DFT results

* Al segregated at the SiO₂/Si(001) interface on the Si site, roughened interface model, 1.69×10¹⁴ atoms/cm²: r²SCAN (remark: a nearly equal site gives another shift; energies inside the insulator are largely the cost of charging the slab; an idealized interface; this method failed its lab check) energy on the substitutional site in the interior of Si relative to the main interface site 0.93 eV, E(Si site, 6th atomic layer of Si) − E(main interface site) 0.91 eV, solute energy relative to the main interface site (Si site, third atomic layer on the Si side) 0.71 eV, ΔE(X_Si, interface) vs. main interface site 0.19 eV, ΔE vs. main interface site (Si site, atomic layer 1 of Si) 0.00 eV, substitutional impurity energy on the silicon site in the bulk region of SiO₂, referenced to the principal interface site 2.04 eV
* Cs₂NaCrCl₆ [#164]: r²SCAN+U+rVV10 electron density-of-states effective mass 8.6 m0, Nc at room temperature 6.3e+20 cm⁻³, energy of the next same-spin conduction band above the lowest conduction band 0.04 eV, hole effective mass 14 m0, mdh* 13 m0, effective density of states for holes at room temperature 1.2e+21 cm⁻³
* BaGe2 [Pnma], (001) surface, ending in Ba over 2 Ge, from the bulk band edges: HSE06 valence band maximum below the vacuum level 3.07 eV
* Ti₄Rh₃Zn [#123]: r²SCAN average QTAIM charge of Ti 1.33 e, average QTAIM charge of Rh -1.44 e, average QTAIM charge of Zn -1.00 e
* ScMnGe [#129]: r²SCAN (remark: metallic, and in good metals electrons carry most of the heat) Pugh's ratio B/G 1.41, longitudinal wave velocity 5.61 km/s, sound velocity vT (shear mode) 3.39 km/s, average speed of sound 3.74 km/s, TD 430 K, amorphous limit of the lattice thermal conductivity 1.0 W/m-K
* B19 WIr [#51]: PBEsol + spin-orbit coupling TCR at room temperature 0.36 % per K, 77 K resistivity 1.9 μΩ-cm, electrical resistivity ρ at room temperature of a 8 nm wire oriented along the most favourable of the three axes 18 μΩ-cm, current-weighted MFP at room temperature 7.6 nm, transport relaxation time τtr (Drude model, 300 K) 11 fs, κel at room temperature from the Wiedemann–Franz relation 58 W/m-K
* orthorhombic BeSiN2 [Pna21]: G0W0 from r²SCAN theoretical G₀W₀ quasiparticle band gap 7.41 eV
* BaCoN₃ [#12], temperature: 300 K: r²SCAN CV per unit volume 1.68 MJ/(m³ K)
* RhSbS4 [C2/m], electrons: r²SCAN + spin-orbit coupling (remark: The undoped crystal's own electrons and holes change the coefficient by 10 μV/K or more up to 10¹⁸ per cm³ at 900 K, and the second set's often at heavier doping and lower temperature too. Those values hang on the gap, and on giving electrons and holes the same relaxation time. r2SCAN usually makes a gap too narrow. HSE06 gives these bands a gap of 1.69 eV) Seebeck coefficient S at room temperature and doping concentration 1e+18 cm⁻³ -672 μV/K, Seebeck coefficient S at room temperature and doping concentration 1e+19 cm⁻³ -474 μV/K, Seebeck coefficient S at room temperature and doping concentration 1e+20 cm⁻³ -278 μV/K, Seebeck coefficient S at room temperature and doping concentration 1e+21 cm⁻³ -98 μV/K
* BiRhTe [#31]: r²SCAN real part of the relative permittivity at 633 nm 10, ε2 at 633 nm 29
* Mg₃MoN₄ [#31]: r²SCAN longitudinal piezoelectric e constant maximised over direction 1.34 C/m2, piezoelectric coefficient d33 maximized over crystal orientation 15.5 pC/N, maximum piezoelectric strain constant in shear 17.2 pC/N, absolute hydrostatic piezoelectric constant dh 3.8 pC/N, effective g33 along the optimum direction 126 mV m/N, max. coupling kt² 10.7 %
* calcium peroxide [#15]: r²SCAN (remark: without LO-TO splitting) highest optical phonon frequency at Γ 892 cm-1
* CdSiP2 [I-42d]: PBEsol softest optical mode frequency at q = 0 (negative if unstable) 64.15 cm-1, Tr(κL)/3 at room temperature 12.02 W/m-K, lattice thermal conductivity κ⊥ (normal to c) at room temperature 12.40 W/m-K, lattice contribution to the c-axis thermal conductivity at room temperature 11.25 W/m-K, direction-averaged lattice contribution to the thermal conductivity at room temperature with every element isotopically pure 12.38 W/m-K; vs experimental value: thermal conductivity 13.6 W/(m K) (295 K), thermal conductivity 13.6 W/(m K) (chalcopyrite, single crystal)
* chalcopyrite zinc germanium arsenide: r²SCAN κL along the highest-κ direction at room temperature (r2SCAN, BTE) 20.06 W/m-K, relative increase in r²SCAN κ_lat at room temperature on removing phonon-isotope scattering 3.1 %
* Cs6Fe2O5 [C2/m]: r²SCAN+U+rVV10 energy above the hull (EAH) 0.0 meV/atom, volumetric mass density 5.04 g cm⁻³
* Gd₂ReB₆ [#55]: r²SCAN Gd 5d electron count per atom (filled states) 2.1, occupied Gd 5d band centre relative to EF -3.42 eV, Gd 4f electron count per atom (filled states) 7.0, occupied Gd 4f band centre relative to EF -3.91 eV, Re 5d electron count per atom (filled states) 5.7, occupied Re 5d band centre relative to EF -2.45 eV
* Li₄Ca(BO₃)₂ [#58], Na substitutional on Ca, at the allowed chemical potentials that minimize its formation energy: r²SCAN with HSE06 band edges (remark: further charges may be stable) formation energy (EF = Eg/2) -0.48 eV
* Na₂Pd(SeO₄)₂ [#2]: r²SCAN elastic constant C11 68.1 GPa, elastic constant C12 19.6 GPa, elastic constant C13 24.5 GPa, elastic constant C22 43.2 GPa, elastic constant C23 19.9 GPa, elastic constant C33 58.5 GPa
* ScNiRhCu [#47]: r²SCAN DOS(EF) 0.58 per eV per atom
* K3PuO4 [Cmmm]: r²SCAN+U theoretical VBM–CBM gap 1.84 eV
* Bi₀.₇₅Lu₀.₂₅VO₄ [#88], random mixed crystal: HSE06 theoretical Eg (with SOC) 3.30 eV
* Zr₂RhGa₂ [#127]: r²SCAN mean interband ε″ (800–2500 nm) 28
* CaPd₂Ge₂ [#129]: r²SCAN DOS(EF) 0.45 per eV per atom
* PbSnTe₂ [#166]: r²SCAN+rVV10 single-axis rms displacement u_rms (Pb, 298 K) 0.137 Å, single-axis rms displacement u_rms (Sn, 298 K) 0.139 Å, single-axis rms displacement u_rms (Te, 298 K) 0.106 Å
* PtSn₂/N-terminated diamond(110) stack: r²SCAN with HSE06 band edges (remark: this method failed its lab check) Schottky barrier height for electrons 1.75 eV, Schottky barrier height for holes 3.54 eV
* IrTe₆Br₃ [#167]: r²SCAN+rVV10 average Bader volume per Ir atom 19.9 Å3, average Bader volume per Te atom 30.5 Å3, average Bader volume per Br atom 35.7 Å3
* Ti₂PSe₂ [#166]: r²SCAN+rVV10 E_form -1.30 eV atom⁻¹
* LiAlSe2 [Pna21]: r²SCAN maximum electro-optic figure of merit n³r 3.88 pm/V, maximum electro-optic figure of merit n³r/ε (ε along the field) 0.58 pm/V
* RbK₂SbF₆ [#146]: r²SCAN electron band mass 1.60 m0
* Ga₂GeO₄ [#40], valence-band holes: HSE06 + spin-orbit coupling Seebeck coefficient S at T = 600 K and doping concentration 1e+18 cm⁻³ 772 μV/K, Seebeck coefficient S at T = 600 K and doping concentration 1e+19 cm⁻³ 573 μV/K, Seebeck coefficient S at T = 600 K and doping concentration 1e+20 cm⁻³ 375 μV/K, Seebeck coefficient S at T = 600 K and doping concentration 1e+21 cm⁻³ 180 μV/K
* AuGa₂/ZnS(110) stack: r²SCAN with HSE06 band edges (remark: this method failed a lab check: a barrier's change between two contacts on one III–V crystal; this method failed a lab check: a barrier's change between two nitrides or other such compounds on Si or Ge) Schottky barrier height for electrons 1.31 eV, Schottky barrier height for holes 2.05 eV
* Rb₂SrZn₂S₄ [#12], with the lattice vectors of Rb₂CaZn₂S₄: LDA theoretical minimum vertical band gap 2.352 eV